Simulation summary

3R beta-CuSCN (R3m), interstitial S by r2SCAN with HSE06 band edges → N_unpaired (q = 0) 0.00, N_unpaired (q = -1) 1, N_unpaired (q = -2) 0.00
SrZnO₂ (R-3m), +2.4% biaxial strain in the (0001) plane, other dimensions held by LC-ωPBE → calculated band-gap energy 9.08 eV; vs measured: SrZnO2 (Pnma): band gap = 3.95 eV (nanostructure, optical absorption edge)